DFT results

LDA (VWN) run on face-centered cubic metallic silver finished: density of states within about 0.2 eV of the Fermi level = 0.264 states/eV per atom, mean Fermi velocity = 14.17 10⁵ m/s, Drude plasma energy (mean over directions) = 9.202 eV, resistivity times mean free path, ρλ (mean over directions) = 8.365 10⁻¹⁶ Ω m² [experiment: plasma energy = 9.1 eV (Drude, interband term separate)]
DFT-HSE06 run on SrMgSbH (space group P3m1) finished: volume = 23.4 Å³ per atom
DFT-PBE run on Au-Pd-In compound Au2PdIn (space group P3m1) finished: density of states within about 0.2 eV of the Fermi level = 0.360 states/eV per atom
DFT-r2SCAN run on lutetium scandium sulfide LuScS3 (space group Fddd), no spin finished: shear modulus = 40 GPa, Young's modulus = 97 GPa
VASP (PBEsol) run on lithium-doped ZnSe with a dopant concentration of 10^18 cm⁻³, grown at 850 °C and anion share 1 finished: log10 of the holes per cm³ = 17.96, log10 of the compensating charge per cm³ = 15.04, supersaturation = -0.868 eV
PET-OMat-S (machine-learned potential) run on c-boron monoarsenide, +3% biaxial strain in the (001) plane finished: energy relative to the unstrained cell = 20.56 meV/atom, mean in-plane stress, positive in tension = 7.569 GPa
r2SCAN+rVV10 run on Ca6N3H2I (space group P-3m1) finished: volume = 18.0 Å³ per atom
PET-OMat-S (machine-learned potential) run on HfRuN2 (space group P-3m1) finished: volume = 11.2 Å³ per atom
DFT-PBE run on La3V4O12 (space group Pmmm) finished: formation energy = -2.86 eV per atom
DFT-HSE06 run on cesium thallium hafnium oxide CsTlHfO3 (space group P21/m) finished: formation energy = -2.26 eV per atom
optB86b-vdW run on Bi2InAlSe5 (space group P3m1) finished: net magnetic moment = 0.00 μB per atom
DFT-HSE06 run on CH3BF2 (space group P21/m) finished: calculated least direct gap = 8.99 eV
r2SCAN+rVV10 run on dicesium sulfide (space group Fm-3m), no spin finished: volume = 43.8 Å³ per atom [experiment: Cs2S (Pnma): volume = 39.93 Å³/atom (diffraction)]
r2SCAN+rVV10 run on LuTeI (space group Pmmn) finished: density = 6.57 g/cm³, energy above competing phases = 5 meV/atom, cohesive energy = 4.39 eV/atom
DFT-r2SCAN run on cesium sodium silver chloride Cs2NaAgCl6 (space group Fm-3m) finished: formation energy = -1.52 eV per atom
PET-OMAD-S (machine-learned potential) run on Sr2SeO (space group P4/mmm) finished: volume = 24.2 Å³ per atom
time-dependent r2SCAN run on L10 MnIr finished: main peak of electron energy loss by TDDFT = 29.8 eV
DFT (LDA) run on Ta (space group Im-3m) finished: lattice constant a = 3.252 Å, density = 17.48 g/cm³, mean distance to the nearest neighbour = 2.816 Å, mean distance from Ta to its 8 nearest neighbours = 2.816 Å [experiment: a = 3.3 Å (bcc, bulk), density = 16.654 g/cm³ (at STP)]
DFT-HSE06 run on lanthanum tungsten nitride (space group C2/m) finished: calculated least direct gap = 3.06 eV [experiment: LaWN3 (R3c): smallest direct gap = 2.2 eV (powder)]
the Bethe-Salpeter equation (on r2SCAN's bands, from G0W0's gap) run on sodium wolframate (space group C2/c), gap: G0W0 finished: calculated photon energy of the first bright exciton (counted from G0W0's gap) = 4.79 eV
r2SCAN+rVV10 run on AuSiAs (space group R3m) finished: volume = 22.3 Å³ per atom
r2SCAN+rVV10 run on palladium gallium sulfide PdGa2S4 (space group Imma) finished: net magnetic moment = 0.00 μB per atom
PBE0@PBE run on Zn4S3Te (space group P3m1) finished: calculated band gap = 1.87 eV
DFT-r2SCAN run on ordered MnSe0.5S0.5 (space group P63/mmc) finished: volume = 18.5 Å³ per atom
r2SCAN+rVV10 run on 2H-molybdenum(IV) telluride (space group P63/mmc), neutral molybdenum vacancy defect (Vac_Mo), 24-atom cell, Te-rich (remark: doubtful) finished: formation energy = 2.51 eV
HSEsol run on potassium silver indium telluride K2Ag3InTe4 (space group P42/nnm) finished: volume = 30.1 Å³ per atom
r2SCAN+U run on BaCrSi2O6 (space group I4/mmm) finished: net magnetic moment = 0.00 μB per atom
DFT-r2SCAN run on URuB (space group Pnma) finished: density = 13.83 g/cm³, energy above competing phases = 198 meV/atom, cohesive energy = 6.28 eV/atom, states at Fermi level = 0.90 per eV per atom
DFT-PBE run on Li-Mg-Ga compound Li2MgGa2 (space group I41/amd) finished: net magnetic moment = 0.00 μB per atom
r2SCAN+U run on chromium tungsten oxide Cr2W5O13 (space group P-1) finished: density = 9.04 g/cm³, energy above competing phases = 60 meV/atom
DFT-PBEsol run on rock-salt muriate of potash (space group Fm-3m) finished: volume = 30.5 Å³ per atom [experiment: volume = 30.94 Å³/atom (diffraction)]
r2SCAN+U+rVV10 run on rhodium(III) oxide hydroxide (space group R3m), no spin finished: density = 6.15 g/cm³